Computed values

Within DFT (r2SCAN), CaSnS2 (P21/c) is found to have a r2SCAN gap without the coupling of 1.09 eV.
stibnite Sb2S3 (Pnma) was studied in DFT (r2SCAN), where its r2SCAN gap without the coupling equals 1.50 eV. In the lab, Sb2S3 (Pnma) shows a band gap of 1.7 eV (orthorhombic stibnite, single crystal, optical absorption).
SrCaLaBiO6 (P-4n2) was studied in DFT (r2SCAN), where its r2SCAN gap without the coupling equals 3.05 eV.
ordered Cs0.75K0.25H (Cmmm) was studied in DFT (r2SCAN), where its r2SCAN gap without the coupling equals 2.42 eV.
Within DFT (r2SCAN), SrSiTeO6 (P312) is found to have a r2SCAN gap without the coupling of 4.27 eV.
Within DFT (r2SCAN), TlHgBrF2 (P21/m) is found to have a r2SCAN gap without the coupling of 1.94 eV.
Fr2CaAt4 (I4/mmm) was studied in DFT (r2SCAN), where its r2SCAN gap without the coupling equals 3.42 eV.